DFT results

1. monoclinic KAsS2 (Cc): rev-vdW-DF2 formation enthalpy -0.69 eV per atom
2. tetragonal La7Sn2Sb5 (I4/mmm): PBEsol, at 300 K with vibrations V(300 K) from PBEsol including phonons 33.90 A^3/atom
3. orthorhombic SnO (Pmn21), +2% uniaxial strain along [001]: rSCAN average electron effective mass 0.32 m_e
4. InI3 (Pmmn): r2SCAN+rVV10 theoretical energy gap 1.78 eV [measured: InI3 (P21/c): band gap 2.71 eV (powder, diffuse reflectance)]
5. RbIBr2 (R-3m): rev-vdW-DF2 formation enthalpy -0.95 eV per atom
6. Cu2As4S3Cl2 (P21/m), (001) surface: HSE06, with the vacuum from r2SCAN+rVV10 HSE06 depth of the valence band maximum below the vacuum level 6.48 eV, HSE06 electron affinity of the most stable surface 3.88 eV
7. tetragonal TiTaCN (P4/mmm): DFT-PBEsol density of states N(E) averaged over approximately EF ± 0.2 eV 0.340 states/eV per atom, mean magnitude of the group velocity on the Fermi surface 7.960 10⁵ m/s, Hill-averaged shear modulus GH 205.2 GPa, Young's modulus E in the Hill approximation 507.6 GPa, C11 573.7 GPa, C12 248.4 GPa
8. trigonal Y2CI2 (P-3m1): r2SCAN with spin-orbit coupling signed inversion gap at the r2SCAN level (positive if normal, negative if inverted) 1.17 eV
9. zinc-blende BP (F-43m): DFT (LDA) (remark: doubtful) static dielectric constant κ 9.3 [measured: static permittivity 11]
10. Sb2S3 (R-3m), sheet, 2 layers: PBE+D3(BJ) energy of cleavage 0.36 J/m2
11. orthorhombic ScPdSi (Pnma): DFT (r2SCAN) mass per unit volume 6.01 g/cc, E_hull (compound itself excluded from the hull) -24 meV/atom, cohesion energy 5.27 eV per atom, density of states at the Fermi level 0.49 per eV per atom
12. Pb2SnS3 (I4/mmm): MACE-MPA-0 (machine-learned potential) volume per atom 26.5 A^3/atom
13. Al2BAs3 (P3m1): SCAN theoretical energy gap 0.67 eV
14. orthorhombic Ba2CaTi3O9 (Pmm2): at 0 K, LDA max. clamped EO coefficient rij 48.37 pm/V, highest clamped EO figure of merit n³r 706.3 pm/V, maximum clamped n³r/ε (ε along the applied field) 8.80 pm/V
15. cubic BN (F-43m): DFT (LDA) direction-averaged hole mass mh (harmonic mean) 0.526 m_e
16. tetragonal PbSnO2 (P4/nmm), two-dimensional (2D) nanosheet, 4 layers: PET-OMAD-S+D3(BJ) (machine-learned potential) energy of cleavage 0.85 J/m2
17. Ga2SnO4 (Ama2), no spin: DFT (r2SCAN) mass per unit volume 5.18 g/cc, cohesion energy 4.68 eV per atom
18. tetragonal RhPtTi2 (P4/mmm): DFT-PBEsol (remark: without LO-TO splitting) highest-frequency Γ mode without LO–TO splitting 308 cm⁻¹
19. rhombohedral CsAsS2 (R3m): hybrid DFT (HSE06) theoretical direct gap Eg^dir 3.22 eV
20. BiRhCl6 (R-3): r2SCAN+rVV10 mass per unit volume 4.60 g/cc, E_hull (compound itself excluded from the hull) 66 meV/atom, cohesion energy 3.04 eV per atom
21. cubic ordered LiBr0.25Cl0.75 (Pm-3m): DFT-PBEsol volume per atom 17.2 A^3/atom
22. monoclinic MgNbC2O5 (C2/m): r2SCAN, of the electrons alone, at long wavelengths birefringence magnitude 0.207, n 1.886
23. orthorhombic K3AgCrO5 (Cmcm): r2SCAN+U volume per atom 18.9 A^3/atom
24. Ga (Cmce): DFT-PBEsol electron-phonon coupling constant λ 0.439, conduction-electron mean free path at 300 K 12.76 nm [measured: electron–phonon coupling constant 0.4]
25. cubic MgLiBi (F-43m): DFT-PBEsol formation enthalpy -0.29 eV per atom
26. hexagonal HfRuSb (P-62m): DFT (r2SCAN) formation enthalpy -0.50 eV per atom
27. trigonal Cs3Sn2Br9 (P3m1): r2SCAN+rVV10 volume per atom 35.9 A^3/atom
28. tetragonal NiCoSi2 (P4/mmm), on the lattice of RuCoSi2: WC density of states N(E) averaged over approximately EF ± 0.2 eV 0.612 states/eV per atom, mean magnitude of the group velocity on the Fermi surface 3.886 10⁵ m/s
29. rhombohedral KY(CO3)F2 (R3m): hybrid DFT (HSE06) theoretical energy gap 7.54 eV
30. cubic Ca2Ge: PET-OMAD-S (machine-learned potential) Poisson's ratio (Hill) 0.265, vL (polycrystal) 4.485 km/s, polycrystalline shear wave velocity 2.538 km/s, Debye temperature from elastic wave velocities 270.5 K
31. monoclinic BiSbO2I2 (Cm): r2SCAN+rVV10 magnetization M 0.00 Bohr magnetons per atom
32. 2H-SnS2 (P-3m1), sheet, 1 layer: MACE-MPA-0+D3(BJ) (machine-learned potential) energy of cleavage 0.37 J/m2